Simulation summary

## CsZnCdBO3Cl2 (space group R3)
DFT-PBEsol results
static dielectric constant: 5

## Zn3Al2S6 (space group R3)
DFT-r2SCAN results
static dielectric constant: 8

## CaMg3H4N4 (space group P2)
AM05 results
static dielectric constant: 9

## ordered Na0.5Li0.5InTe2 (space group I-4)
r²SCAN+D3(BJ) results
static dielectric constant: 9

## CaAl2S4 (space group Fddd)
r²SCANh results
static dielectric constant: 9

## BaNd2ZnS5 (space group I4/mcm)
DFT-r2SCAN results
static dielectric constant: 20

## La2MoO6 (space group I-42m)
DFT-r2SCAN results
static dielectric constant: 15

## LaC3O6H3 (space group R3m), using the LuC3O6H3 cell parameters
DFT-r2SCAN results
static dielectric constant: 10

## hexagonal lithium zinc antimonide
DFT-r2SCAN results
static dielectric constant: 26

## U3O8(OH)2 (space group P-1)
DFT-r2SCAN results
static dielectric constant: 12

## c-boron phosphide, +2% strain applied along the [110] axis
r²SCAN+D3(BJ)-ATM results
static dielectric constant: 9
observed: unstrained BP (F-43m): static permittivity = 11

## ordered Na0.25Li0.75H3Si2O6 (space group P1)
DFT-r2SCAN results
static dielectric constant: 5

## BaNd2ZnO5 (space group I4/mcm)
r²SCAN+D3 results
static dielectric constant: 23
observed: static permittivity = 22.6 (ceramic, microwave frequency)

## ScInN2 (space group P2/m)
DFT-PBEsol results
static dielectric constant: 45

## CaB2N2H10 (space group C2)
r²SCAN and r²SCAN+rVV10 results
static dielectric constant: 6

## orthorhombic silver aluminate, -1.2% equibiaxial strain in (001)
DFT-r2SCAN results
static dielectric constant: 9

## AsPS3 (space group Ima2)
r²SCAN and r²SCAN+rVV10 results
static dielectric constant: 7

## InAl2N3 (space group Cmc21)
DFT-r2SCAN results
static dielectric constant: 10

## Sr2GdCu2GaO7 (space group Ima2)
r²SCAN and HSE06 results
static dielectric constant: 14

## TiRhSn (space group Cm)
DFT-r2SCAN results
static dielectric constant: 36

## CsNa2BO3 (space group Pmmn)
DFT-r2SCAN results
static dielectric constant: 7